First-principles data

[r²SCAN] Ga₅NSb₄ [Imm2]: volume per atom = 24.6 Å³ per atom
[PBEsol+D3] SrMg2Bi2 [I4/mmm]: lowest Γ-point phonon frequency excluding acoustic modes (imaginary reported as negative) = 61.75 cm⁻¹
[r²SCAN] Sr₂YSbO₆ [P2₁/c], at a temperature of 600 K: cubic-to-harmonic force ratio in percent at classical thermal displacements = 20, percent of heat-carrying phonon scattering due to four-phonon processes = 16, off-diagonal contribution to lattice thermal conductivity in percent = 29
[HSE06] LiY₂Cr₃O₆(CO₃)₂ [P1̄]: computed band-gap energy = 4.68 eV
[r²SCAN] Ba₂Sr₂Ga₂TiTeO₁₂ [R3̄m]: energy relative to competing phases = 49 meV/atom
[rev-vdW-DF2] rock-salt magnesium monoxide: volume per atom = 9.7 Å³ per atom [experiment: volume = 9.35 Å³/atom (300 K, diffraction)]
[r²SCAN] Fe2Pd4Au3 [C2/m]: nearest-neighbour Fe–Pd distance = 2.65 Å, nearest-neighbour Fe–Au distance = 2.75 Å, nearest-neighbour Pd–Au distance = 2.76 Å
[r²SCAN] Ho2SiO4S [Pbcm]: nearest-neighbour Si–O distance = 1.63 Å, nearest-neighbour Ho–O distance = 2.29 Å, nearest-neighbour Ho–S distance = 2.70 Å
[r²SCAN] Nb₂Cr₂C₃ [C2/m]: modulus of rigidity = 152 GPa, elastic modulus (E) = 374 GPa, transverse contraction ratio = 0.23, mass density = 6.95 g/cm^3, bulk modulus = 227 GPa, universal anisotropic index = 0.27
[diffusion Monte Carlo on cohesion (with LDA's fixed nodes, against r2SCAN+rVV10)] sodium pentafluorotellurate(IV) [Pnma]: ΔE_coh (DMC − DFT) = -0.20 eV/atom
[r²SCAN] GaAl₂B₂N₅ [Imm2], pressurized to 8 GPa: lowest Γ-point phonon frequency excluding acoustic modes (imaginary reported as negative) = 187.1 cm⁻¹, orientation-averaged phonon thermal conductivity at 300 K = 65.91 W m-1 K-1, κl,avg (300 K, no isotope scattering) = 69.17 W m-1 K-1
[r2SCAN+rVV10 with HSE06 band edges] perovskite KTaO₃(100)/chalcopyrite MgGeP₂(001): VBO (KTaO₃ − MgGeP₂) = -1.02 eV, CBO (KTaO₃ − MgGeP₂) = 0.32 eV
[HSE06] Mg₂SnS₃O [Cm]: average electron effective mass = 0.28 m_0
[r²SCAN] HfZrCoNi [Amm2]: fractional change in magnetic moment per fractional change in volume = 4.05, bulk modulus = 146 GPa
[HSE06 + spin-orbit coupling] HgF2 [Fm-3m], holes: (S²σ/τ)_max at T = 300 K = 13 ×10¹⁰ W/(m K² s), (S²σ/τ)_max at T = 600 K = 30 ×10¹⁰ W/(m K² s), (S²σ/τ)_max at T = 900 K = 34 ×10¹⁰ W/(m K² s)
[SevenNet-l3i5 (machine-learned potential)] MnFe₃ [Pm3̄n]: Poisson's ratio (Hill) = 0.288, isotropic aggregate VP = 6.455 km s⁻¹, vt (polycrystal) = 3.523 km s⁻¹, θD from the mean sound velocity = 521.2 K
[HSE06 + spin-orbit coupling] ZnSnAsP [Cc], electrons: thermoelectric power (TEP) at 600 K with doping of 1e+18 per cubic centimetre = -278 μV/K, thermoelectric power (TEP) at 600 K with doping of 1e+19 per cubic centimetre = -132 μV/K, thermoelectric power (TEP) at 600 K with doping of 1e+20 per cubic centimetre = -131 μV/K
[r²SCAN] LuRhH₆ [R3̄m], lattice fixed to that of LaRhH₆: lowest Γ-point phonon frequency excluding acoustic modes (imaginary reported as negative) = -406.9 cm⁻¹
[Boltzmann equation in PET-MAD, on a structure that the potential relaxed and DFT didn't] CsInSb2As2 [C2221], temperature: 300: mean phonon thermal conductivity κph at 300 K from the Peierls-Boltzmann equation with a learned interatomic potential = 0.77 W m-1 K-1, κph at 300 K along the most thermally conductive direction, from the BTE using a machine learning potential (MLP) = 1.28 W m-1 K-1, min. principal κL (300 K, BTE, MLIP) = 0.24 W m-1 K-1, MLIP-based Boltzmann-transport lattice thermal conductivity anisotropy (highest/lowest direction) at 300 K = 5.35, average lattice thermal conductivity without isotope scattering at 300 K from the Boltzmann transport equation with a machine-learned interatomic potential = 0.77 W m-1 K-1, mean relative phonon linewidth at 300 K (BTE, machine-learning potential) = 2.36 %
[r²SCAN] FeSi₃ [Pmmm]: mass density = 4.37 g/cm^3, energy relative to competing phases = 100 meV/atom, cohesive energy per atom = 4.78 eV/atom, DOS at EF = 0.27 per eV per atom
[r2SCAN+rVV10 with HSE06 band edges] ordered Cd₀.₈Zn₀.₂Te [R3m], Zn monovacancy, growth conditions most conducive to defect formation: E_form (EF at midgap) = 0.82 eV
[r2SCAN+U] Rb₂NpO₄ [I4/mmm]: magnitude of the Np spin magnetic moment with spin-orbit coupling = 0.90 μB
[r2SCAN+U+rVV10 shifted to the HSE06 gap] Sr₃MnBr₈ [C222]: refractive index at 589 nm for light polarized along a = 1.74, b-axis refractive index at 589 nm = 1.75, RI at 589 nm (along c) = 1.76
[r²SCAN] Sr2InTaO6 [P21/c]: phonon free energy at 50 K = 57 meV/atom, phonon free energy at 100 K = 54 meV/atom, phonon free energy at 200 K = 43 meV/atom, phonon free energy at 298 K = 22 meV/atom, phonon free energy at 600 K = -77 meV/atom, phonon free energy at 1000 K = -266 meV/atom